DFT results

| Compound | Space group | System | Method | Remark | Result | observed |
|---|---|---|---|---|---|---|
| scandium cobalt hydride ScCoH3 | Pm-3m | - | r²SCAN | - | density 4.82 g/cm³; energy above the convex hull of competing phases 89 meV/atom; cohesive energy per atom 3.57 eV per atom; density of states at the Fermi energy 0.44 per eV per atom | - |
| intermetallic Y3CoAu5 | R-3 | - | PBE | - | formation enthalpy -0.65 eV per atom | - |
| A15 Mo3Si | Pm-3n | - | r²SCAN | - | V/N 14.6 A^3/atom | volume = 14.61 Å³/atom (diffraction) |
| cesium potassium bromide Cs3KBr4 | Pm-3m | - | PBE | - | V/N 47.9 A^3/atom | - |
| LiLaPtIn3 | Cmcm | no spin | r²SCAN | - | density 7.97 g/cm³; cohesive energy per atom 3.72 eV per atom; density of states at the Fermi energy 0.44 per eV per atom | - |
| BiI3-type AsI3 | - | - | r²SCAN+D4 | without LO-TO splitting | highest Γ-point phonon frequency 206 cm⁻¹ | highest zone-centre phonon = 216 cm⁻¹ (solid-state vibrational spectra) |
| cadmium uranium oxide CdUO4 | Cmmm | - | r²SCAN+rVV10 | - | formation enthalpy -2.68 eV per atom | - |
| strontium copper arsenide SrCu2As2 | I4/mmm | - | r²SCAN | - | integrated solar absorptance A_sol of an optically flat surface 52 %; plasmonic FOM (−Re ε/Im ε) at 555 nm 0.00; spectral reflectance at 555 nm 48 %; visible light transmittance of a film 10 nm thick 48 %; reflectance difference between polarizations at 555 nm 40 points; second-largest principal plasma energy ħω_p as a fraction of the largest 1 | - |
| cubic CsSnCl3 | Pm-3m | - | PBEsol | - | directional harmonic mean hole mass ⟨1/mh*⟩⁻¹ 0.060 mₑ | - |
| tantalum carbide TaC | P-6m2 | in the TaN lattice | LDA | - | average DOS within approximately ±0.2 eV of the Fermi level 0.685 states/eV per atom; average vF 4.311 10⁵ m/s | - |
| potassium barium oxide K2Ba2O3 | I213 | - | r²SCAN | - | total magnetic moment per atom 0.00 μB/atom | - |
| BaTi2P2 | I4/mmm | - | r²SCAN | - | density 4.42 g/cm³; energy above the convex hull of competing phases 89 meV/atom; cohesive energy per atom 4.81 eV per atom; density of states at the Fermi energy 0.79 per eV per atom | - |
| tin oxide SnO2 | - | nanosheet, two monolayers stacked with a 180° twist, oxygen above oxygen | r²SCAN+D3(BJ) | - | calculated lowest direct band-gap energy E_dir 3.411 eV | - |
| Na2LiBe3As3 | C2 | - | r²SCAN+rVV10 | - | total magnetic moment per atom 0.00 μB/atom | - |
| chalcopyrite CuInS2 | I-42d | - | HSE06 | - | calculated energy band gap 1.22 eV | band gap = 1.5 eV (chalcopyrite) |
| lithium copper boride Li4CuB4 | Immm | - | the learned potential PET-MAD, at its own relaxed structure and not DFT's | - | V_atom (MLIP) 11.09 A^3/atom; E_f (MLIP) -0.064 eV per atom; energy relative to competing phases (MLIP) 133 meV/atom | - |